Calculated properties

## LiCl in P63mc, atoms: as cut
G₀W₀@r2SCAN results
theoretical Eg^G₀W₀: 9.42 eV
expt.: LiCl (NaCl structure, Fm-3m): band gap = 9.4 eV

## Ba2CdGe2O7 in P-421m
G₀W₀@r2SCAN results
theoretical Eg^G₀W₀: 5.47 eV

## Ca2GeO4 in Pnma
G₀W₀@r2SCAN results
theoretical Eg^G₀W₀: 6.49 eV

## Sr2MgWO6 in P21/c
G₀W₀@r2SCAN results
theoretical Eg^G₀W₀: 5.11 eV
expt.: Sr2MgWO6 (I4/m): optical gap = 3.6 eV (at room temperature, from the onset of optical absorption)